r²SCAN+rVV10 predicts that amorphous Si at 2.262 g/cm³ (remark: a learned potential made the glass; this method failed its lab check; its conductivities tend to be low) has an Allen-Feldman thermal conductivity at 300 K of 0.872 W/(m·K) and a thermal diffusivity a (T = 300 K) of 0.533 mm²/s.

r²SCAN predicts that beta′-MoO3 has a mean atomic volume of 13 Å³/atom. Measurements on MoO3 (P21/c) find a volume of 13.18 Å³/atom (diffraction).

SevenNet-l3i5 (machine-learned potential) gives YNi3Ag2 (P6/mmm) a mean atomic volume of 16 Å³/atom.

r²SCAN gives Nb7Co6 (R-3m) (at 16 GPa) an electronic DOS in a window of about ±0.4 eV centered on the Fermi energy of 0.924 states/eV per atom.

r²SCAN predicts that tetragonal ScTaSi2O8 (I-4m2, No. 119) has a nearest-neighbour Si–O distance of 1.62 Å, a nearest-neighbour Ta–O distance of 2.04 Å and a nearest-neighbour Sc–O distance of 2.10 Å.

HSE predicts that orthorhombic TlBi3O4I2 (Amm2, No. 38) has a calculated smallest valence-to-conduction band separation at the same k-point of 2.98 eV, a calculated band-gap energy (incl. SOC) of 1.88 eV and a calculated direct band gap with SOC of 2.31 eV.

r²SCAN+U predicts that Ba2Cu2AmNbO8 (P4/mmm) has a largest spin magnetic moment in an atom-centered sphere of 5.44 Bohr magnetons.

r²SCAN+U predicts that Y3FeO6 (Cmc21) has a constant-volume specific heat capacity at 298 K of 0.472 J g⁻¹ K⁻¹.

AM05 gives trigonal Hf3Pt2 (P-3m1, No. 164) an E_f of -0.6 eV per atom.

r²SCAN gives monoclinic Ti7CN6 (C2/m, No. 12) an electronic DOS in a window of about ±0.4 eV centered on the Fermi energy of 0.390 states/eV per atom.

HISS gives rhombohedral CaYB2O6 (R-3, No. 148) a calculated energy gap of 0.0 eV.

r²SCAN predicts that Al migration by the vacancy mechanism in TiO2 (P42/mnm) (rutile, on Ti's site, paired with a vacancy of Ti, charge -5) (remark: The guest and the vacancy have formal charges of one sign, so they may repel, and be kept together only by the definition) has a 3D migration barrier of 1.70 eV and a highest TS energy among impurity hops of 1.70 eV.

r²SCAN+U gives NaSrFeF6 (P212121) an electron effective mass m_n* (density of states) of 39 m0, an effective conduction band density of states (300 K) of 6.2e+21 cm⁻³, a CB1–CB2 separation within the CBM spin channel of 0.00 eV, a separation between E_c↑ and E_c↓ of 2.76 eV, an effective mass of a hole (m*_h) of 33 m0 and a hole density-of-states effective mass of 15 m0.

r²SCAN predicts that triclinic Gd4NiHf2O12 (P1, No. 1) has a modulus of rigidity of 58 GPa and a Young modulus of 155 GPa.

r²SCAN+rVV10 gives tetragonal Ba2CaPd4Sb3 (P-4m2, No. 115) a real permittivity ε′ at 633 nm of 0.07 and a dielectric loss factor ε″ at 633 nm wavelength of 11.

r²SCAN gives monoclinic CoFeS4 (P2/m, No. 10) an elastic stiffness constant C44 of 83.2 GPa, an elastic stiffness constant C55 of 108 GPa, an elastic stiffness constant C66 of 84.3 GPa, an elastic stiffness constant C15 of 5.7 GPa, an elastic stiffness constant C25 of 7.6 GPa and an elastic stiffness constant C35 of -16.3 GPa.